Computed values

| formula | symmetry | system | lab value | method | atomic volume [Å^3/atom] |
|---|---|---|---|---|---|
| CaTiIrAl | P4/nmm, #129 | (110) plane strained biaxially by -1.5% | - | PET-OMat-S (machine-learned potential) | 17.2 |
| Cu3As | P63/mmc | - | Cu3As (P-3c1): volume = 13.48 Å³/atom (diffraction) | r²SCAN | 12.8 |